Calculated properties

We ran HSE06+D3 on GaH2P3O10·2H2O (P2/c, No. 13) and found that its theoretical least direct gap is 7.51 eV, its density is 2.65 g/cm³ and its energy above competing phases is 11 meV/atom. When Gd4O4(BO3)Cl (P2_1/c, No. 14) is calculated with HSE, the theoretical least direct gap is 6.20 eV. We ran HSE on TeSe3O9 (Cc) and found that its theoretical least direct gap is 3.70 eV. We ran HSE on LuIn3O6 (P1) and found that its theoretical least direct gap is 3.23 eV and its theoretical band gap with spin-orbit coupling is 3.16 eV. When TlUCl5 (C2/c, No. 15) is calculated with HSE, the theoretical least direct gap is 3.33 eV. When Bi3CmRu4O14 (R-3m, No. 166) is calculated with HSE, the theoretical least direct gap is 1.02 eV. When C10H14O (Cmc2_1, No. 36) is calculated with HSE, the theoretical least direct gap is 5.18 eV and the theoretical band gap with spin-orbit coupling is 5.18 eV. When Rb2ThF6 (P-62m, No. 189) is calculated with HSE, the theoretical least direct gap is 8.79 eV, the theoretical band gap with spin-orbit coupling is 8.62 eV and the theoretical least direct gap with spin-orbit coupling is 8.73 eV. When Tl5TaS4Cl2 (Amm2, No. 38) is calculated with r²SCAN+rVV10, the theoretical least direct gap is 2.07 eV and the theoretical band gap with spin-orbit coupling is 1.68 eV. We ran HSE on double perovskite Ca2ZnTeO6 and found that its theoretical least direct gap is 4.28 eV. We ran HSE on Gd(IO3)3 (P2_1/c, No. 14) and found that its theoretical least direct gap is 4.97 eV and its theoretical band gap with spin-orbit coupling is 4.86 eV. We ran HSE on Na5TlF6 (C2/m, No. 12) and found that its theoretical least direct gap is 5.59 eV, its theoretical band gap with spin-orbit coupling is 5.23 eV and its theoretical least direct gap with spin-orbit coupling is 5.39 eV. We ran HSE on triclinic Ag2Mo2O7 and found that its theoretical least direct gap is 3.07 eV. Experimentally, Ag2Mo2O7 (P-1) has a smallest direct gap of 2.71 eV (diffuse reflectance). We ran GW (G0W0@r²SCAN) on PrCuS2 (P21/c) (remark: 4f levels left out) and found that its theoretical least direct gap is 1.93 eV, its quasiparticle weight at valence top is 0.72 and its quasiparticle weight at conduction bottom is 0.78. We ran HSE on RbSiHSe3 (C2/m, No. 12) and found that its theoretical least direct gap is 2.73 eV and its theoretical band gap with spin-orbit coupling is 2.68 eV. When Tl3CaCd2F9 (P-3m1, No. 164) is calculated with HSE, the theoretical least direct gap is 5.50 eV, the theoretical band gap with spin-orbit coupling is 5.29 eV and the theoretical least direct gap with spin-orbit coupling is 5.33 eV. When C5H7I3N2 (P-1, No. 2) is calculated with HSE, the theoretical least direct gap is 2.50 eV, the theoretical band gap with spin-orbit coupling is 2.22 eV and the theoretical least direct gap with spin-orbit coupling is 2.32 eV. We ran HSE on TiSn2O6 (P4_2/mnm, No. 136) and found that its theoretical least direct gap is 3.58 eV, its theoretical band gap with spin-orbit coupling is 3.58 eV, its density is 6.15 g/cm³ and its energy above competing phases is 39 meV/atom. We ran r²SCAN on Sr2HoCu2GaO7 (Ima2, No. 46) (remark: 4f levels left out) and found that its theoretical least direct gap is 1.25 eV. We ran HSE on Pa2TeO8 (C2/m, No. 12) and found that its theoretical least direct gap is 4.09 eV, its theoretical band gap with spin-orbit coupling is 3.73 eV and its theoretical least direct gap with spin-orbit coupling is 4.06 eV. When CsCeHgS3 (Cmcm, No. 63) is calculated with HSE, the theoretical least direct gap is 2.90 eV. We ran PBE0 on ordered Rb0.5Li0.5Cl (Cmcm, No. 63) and found that its theoretical least direct gap is 7.25 eV, its density is 2.49 g/cm³ and its energy above competing phases is 0 meV/atom. When MoF3 (R-3c) is calculated with r²SCAN+U, the theoretical least direct gap is 4.43 eV. We ran HSE on Cs3Ca2Br4Cl3 (Immm, No. 71) and found that its theoretical least direct gap is 6.06 eV and its theoretical band gap with spin-orbit coupling is 5.90 eV.